trigonal Cd2MgP2 in P-3m1, no. 164
functional: r2SCAN+rVV10
calculated electronic band gap: 0.72 eV

AgNiSn2 in P-3m1
functional: MACE-MPA-0 (machine-learned potential)
G_VRH: 29.35 GPa
isotropic Young's modulus in the Voigt–Reuss–Hill (VRH) scheme: 76.90 GPa
C11: 102.2 GPa
C12: 52.38 GPa
C13: 44.32 GPa
C33: 121.9 GPa

tetragonal Hf2Ge in I4/mcm, no. 140, +1.5% biaxial strain in (001), no Poisson relaxation
functional: GGA-PBEsol
density of states N(E) averaged over approximately E_F ± 0.2 eV: 0.401 states/eV per atom
Drude plasma energy ħω_p averaged over directions: 3.664 eV
ħω_p,ab: 2.706 eV
Drude plasma energy ħω_p along the c axis: 5.062 eV
directionally averaged resistivity–mean free path product: 18.70 10⁻¹⁶ Ω m²
product of resistivity and electron mean free path in the ab plane: 31.40 10⁻¹⁶ Ω m²

rhombohedral Pb2SeI2 in R-3m, no. 166
functional: r2SCAN+rVV10
theoretical density: 6.80 g/cc
ΔE vs. competing phases: 8 meV per atom
E_coh per atom: 3.06 eV per atom

tetragonal SnInAg2 in P4/mmm, no. 123
functional: r²SCAN
formation energy: 0.09 eV per atom

zinc-blende boron phosphide in F-43m, no. 216
functional: GGA-PBEsol
directionally averaged lattice thermal conductivity κ_L at 300 K: 498.4 W/(m·K)
Tr(κ_L)/3 at 300 K with zero isotopic mass variance: 557.8 W/(m·K)
measured: thermal conductivity = 350 W/(m K) (300 K)

hexagonal dicalcium stannide in P6_3/mmc, no. 194
functional: r²SCAN
average volume per atom: 30.0 Å³/atom

orthorhombic MoWNb2Se8 in Pmm2, no. 25, neutral He_{i} center, periodic cell with 24 atoms
functional: DFT-LDA
density of states N(E) averaged over approximately E_F ± 0.4 eV: 0.479 states/eV per atom